r²SCAN run on Ra2BaO3 [P-3m1] finished: modulus of elasticity in shear = 34 GPa, Young's modulus E = 87 GPa
r2SCAN+U run on Cl6LiMoNa [P-31c, no. 163] finished: highest pure quadrupole resonance frequency of chlorine = 12.2 MHz
r²SCAN run on CTiW [P21/c, no. 14] finished: bare Drude plasma energy = 3.04 eV, minimum unscreened plasma energy over polarizations = 2.90 eV, lowest-energy plasmon = 22.78 eV, solar absorptance αs (opaque) = 45 %, daylight transmittance of a 10 nm film = 21 %, width of the hyperbolic region = 0.00 eV
r2SCAN+rVV10 shifted to the HSE06 gap run on Cl10Cs4Hg3 [I4/mmm, no. 139] finished: calculated absorption edge offset above Eg = 1.46 eV, direct absorption onset at α = 10 μm⁻¹ = 3.73 eV, direct optical absorption coefficient α at λ = 589 nm = 0.00 per μm, theoretical maximum power conversion efficiency of a 0.5 μm thick solar cell from direct absorption = 3.9 %
PBEsol run on perovskite LaLuO3, ε_[100] = -2%, uniaxial (remark: without LO-TO splitting) finished: ω_max(Γ) = 638 cm⁻¹
PET-OMAD-S (machine-learned potential) run on AsCaCu [P-6m2, no. 187] finished: ΔEf = -0.78 eV/atom
LDA run on orthorhombic Ag2O4S finished: V/N = 12.8 Å³ per atom; vs measured: volume 13.40 Å³/atom (diffraction)
PBEsol+DMFT run on F6MgMo [R-3, no. 148] finished: max. long-lived d moment (PM state) = 1.869 μ_B, largest instantaneous d-shell magnetic moment = 2.092 μ_B